Calculated properties

Task: estimate the DFT (PBEsol) result for In2NP [P-4m2].
Answer: lowest optical phonon frequency at Γ (imaginary shown as negative) 85.26 cm-1, αV/3 (300 K) 4.609 10⁻⁶/K, mean Gruneisen parameter ⟨γ⟩ (300 K) 0.705, heat capacity at constant pressure (300 K) 86.48 J/(mol K) and S_298.15 114.24 J/(mol K)

Task: estimate the DFT (PBEsol) result for Cu3Pt [Pm-3m].
Answer: αV/3 (300 K) 11.29 10⁻⁶/K, mean Gruneisen parameter ⟨γ⟩ (300 K) 2.083, heat capacity at constant pressure (300 K) 97.64 J/(mol K) and S_298.15 135.20 J/(mol K)

Task: estimate the PBEsol, quasi-harmonic to first order, at constant pressure result for NiTc5Y3Si6 [F222].
Answer: constant-pressure heat capacity at 300 K calculated with PBEsol 344 J/(mol K)

Measurements on InSb (F-43m) find a linear thermal expansion coefficient of 5.04 10⁻⁶/K (300 K, handbook value), a Grüneisen parameter of 0.5 (298 K), a heat capacity of 49.5 J/(mol K) (298.15 K) and a standard entropy of 86.2 J/(mol K) (298.15 K).
Task: estimate the PET-OMAD-S (machine-learned potential) result for zinc-blende indium antimonide (InSb) [F-43m].
Answer: αV/3 (300 K) 0.234 10⁻⁶/K, mean Gruneisen parameter ⟨γ⟩ (300 K) 0.028, heat capacity at constant pressure (300 K) 48.34 J/(mol K) and S_298.15 87.70 J/(mol K)

As measured, Li2Se (Fm-3m) has a heat capacity of 71.47 J/(mol K) (298.15 K) and a standard entropy of 71.2 J/(mol K) (298 K).
Task: estimate the DFT (PBEsol) result for antifluorite Li2Se [Fm-3m].
Answer: αV/3 (300 K) 23.22 10⁻⁶/K, mean Gruneisen parameter ⟨γ⟩ (300 K) 1.201, heat capacity at constant pressure (300 K) 66.75 J/(mol K) and S_298.15 75.06 J/(mol K)

Task: estimate the PET-OMAD-S (machine-learned potential) result for HfTi3B8 [P6/mmm].
Answer: αV/3 (300 K) 5.939 10⁻⁶/K, mean Gruneisen parameter ⟨γ⟩ (300 K) 1.361, heat capacity at constant pressure (300 K) 185.4 J/(mol K) and S_298.15 130.4 J/(mol K)

Task: estimate the r²SCAN+D4, harmonic result for Ta2NbBr7 [I4/mmm].
Answer: ω_upper/ω_lower of the lowest phonon gap (r2SCAN, 1 if none) 1.05, zero-point energy EZP from r2SCAN phonons 25.8 meV/atom and vibrational entropy S_vib at 298 K (r2SCAN) 393 J/(mol K)

Q: What does PET-OMAD-S (machine-learned potential) give for In2AlP2As [I-4m2]?
A: The lowest optical phonon frequency at Γ (imaginary shown as negative) is 53.27 cm-1, the αV/3 (300 K) is 4.041 10⁻⁶/K, the mean Gruneisen parameter ⟨γ⟩ (300 K) is 0.526, the heat capacity at constant pressure (300 K) is 135.24 J/(mol K) and the S_298.15 is 186.96 J/(mol K).